Simulation summary

Within r2SCAN+D3(BJ), CdLa3O in Pm-3m (+2% uniaxial strain along [110]) (remark: doubtful) is found to have a mean density of states in a window of roughly ±0.2 eV centred on EF of 0.620 states/eV per atom.
AsAuTe4 in C2/m (+1.5% uniaxial strain along [100], other dimensions held) was studied in WC, where its mean density of states in a window of roughly ±0.2 eV centred on EF equals 0.523 states/eV per atom, its strain-induced change in total energy equals 1.836 meV per atom and its σ_uniaxial (tensile > 0) equals 1.393 GPa.
Al4Ru2Sc3Ti3 in I4/mmm (+2.25% shear strain between [100] and [001]) was studied in PBEsol (remark: without LO-TO splitting), where its top zone-centre optical mode equals 359 1/cm.
Bi4CaO9 in Cmc2_1 (pH: 7) was studied in a Pourbaix diagram (r2SCAN, with tabulated energies of ions and oxides), where its Pourbaix decomposition energy at pH 7 and 1.23 V equals 0.08 eV/atom, its fraction of non-O, non-H atoms dissolved or released as gas at pH 7 and 1.23 V equals 20 % and its V(O-containing solid products)/V(parent) at pH 7, E = 1.23 V equals 0.8.
Within SCAN+rVV10, ordered LiSn0.5Ge0.5Te2 in Fmm2 (remark: doubtful: it includes the strain energy of another functional's geometry) is found to have a heat of formation of -0.5 eV/atom.
In3La3Pd2 in P-62m was studied in r2SCAN (remark: metallic, and in good metals electrons carry most of the heat), where its B/G ratio equals 2.80, its speed of longitudinal sound waves equals 3.59 km/s, its shear-wave speed cs equals 1.77 km/s, its average sound velocity equals 1.98 km/s, its TD equals 198 K and its κph,min equals 0.45 W/m-K.
C12H12Cu3N8 in P-1 was studied in r2SCAN+rVV10, where its elastic modulus c44 equals 12.0 GPa, its elastic modulus c55 equals 25.6 GPa, its elastic modulus c66 equals 20.4 GPa, its elastic modulus c14 equals 4.7 GPa, its elastic modulus c15 equals 5.7 GPa and its elastic modulus c16 equals 5.2 GPa.
Sc2IrGa8 in P4/mmm was studied in r2SCAN, where its real part of the dielectric constant at a wavelength of 633 nm equals -2.5 and its imaginary part of the dielectric function at 633 nm equals 30.
The 119Sn Mössbauer spectrum of La6SnZn5 in Cmmm was studied in r2SCAN, where its δIS (Sn, rel. to CaSnO3 or SnO2) equals 1.99 mm/s, its Mössbauer quadrupole splitting of tin equals 0.20 mm/s, its main component Vzz of the EFG tensor at Sn equals -2.26 ×10²¹ V/m² and its EFG asymmetry (Sn) equals 0.50.
CsCu2Sc3Te6 in C2/m was studied in r2SCAN+rVV10, where its volume per atom equals 29 A^3/atom.
Within MACE-MPA-0 (machine-learned potential), Au2HgSnTe4 in I-42m is found to have a heat of formation of -0.1 eV/atom.
NbFePt4 in C2/m was studied in r2SCAN, where its relative change in magnetic moment per unit volumetric strain, (dM/M)/(dV/V) equals 0.63 and its incompressibility K equals 243 GPa.